Laboratory data

compound & method & cell volume V [Å³] \\
\hline
AuSn (NiAs-type hexagonal, P63/mmc, Z = 2, literature experimental structure) & experiment & 89 \\
Cu3Mo2O9 (orthorhombic (average structure), Pnma, 56 atoms per cell, 290 K, X-ray powder diffraction) & experiment & 774 \\
Lu2Ir2O7 (pyrochlore, Fd-3m, 88 atoms per cell, 1.5 K, neutron powder diffraction) & experiment & 1030 \\
YTiO3 (Pnma, 20 atoms per cell, 290 K, X-ray diffraction) & experiment & 232 \\
Nb3Ge (A15, Pm-3n, Z = 2, neutron irradiated to 0.75e19 n/cm2, disordered, X-ray diffraction) & experiment & 137 \\
NaBi (NaBi type, P4/mmm, Z = 1) & experiment & 58 \\
UAs2 (P4/nmm, 6 atoms per cell, diffraction) & experiment & 127 \\
Tl4Hg3Sb2As8S20 (Aea2, Z = 4, diffraction) & experiment & 3540 \\
C3H11O3N11 (P-1, 56 atoms per cell, 296 K, diffraction) & experiment & 540 \\
N2H14CuC6O6 (P21, 58 atoms per cell, 296 K, diffraction) & experiment & 513 \\
Tl3VS4 (cubic, I-43m, 16 atoms per cell) & experiment & 421 \\
CePdGa6 (layered tetragonal, P4/mmm, Z = 1, single crystal X-ray diffraction) & experiment & 149 \\
UGe3 (Cu3Au type, Pm-3m, 4 atoms per cell) & experiment & 74 \\
NbBi4ClO8 (Pna21, 56 atoms per cell, diffraction) & experiment & 862 \\
Tc (hcp, P63/mmc, 2 atoms per cell, 298 K) & experiment & 29 \\
Y(MnSi)2 (I4/mmm, 10 atoms per cell, 80 K, neutron powder diffraction) & experiment & 163 \\
YbNdSe3 (Cmcm, 20 atoms per cell, diffraction) & experiment & 515 \\
Cs2PbN2Cl2O6 (I41/amd, 52 atoms per cell, 298 K, diffraction) & experiment & 1070 \\
FeGa2O4 (cubic spinel, Fd-3m, 56 atoms per cell) & experiment & 585 \\
K2In2P2HO10 (P212121, 68 atoms per cell, diffraction) & experiment & 974 \\
Sr2FeMoO6 (double perovskite, I4/m, 20 atoms per cell) & experiment & 246 \\
Pd3V (D022, I4/mmm, Z = 2) & experiment & 115 \\
C7H9N3O4 (P-1, Z = 2, 298 K, diffraction) & experiment & 442 \\
Ga2H14C4Se5N2 (C2/c, 108 atoms per cell, 293 K, diffraction) & experiment & 1430 \\
Li5ReO6 (P3112, Z = 3, diffraction) & experiment & 310 \\
Ag (Fm-3m, 4 atoms per cell, photographic X-ray diffraction) & experiment & 68 \\
LaAs (NaCl type, Fm-3m, Z = 4) & experiment & 231 \\
SrMnO3 (hexagonal, P63/mmc, 20 atoms per cell, powder, XRD) & experiment & 236 \\
CeCu2Si2 (ThCr2Si2 type, I4/mmm, Z = 2, polycrystal, sample with 2000 ppm Fe, X-ray Guinier powder) & experiment & 167 \\
SnHC2O3 (C2/m, Z = 8, diffraction) & experiment & 713 \\
Yb2O3 (cubic, Ia-3, Z = 16) & experiment & 1140 \\
ZnSO4 (Pnma, Z = 4, crystal structure refinement) & experiment & 277 \\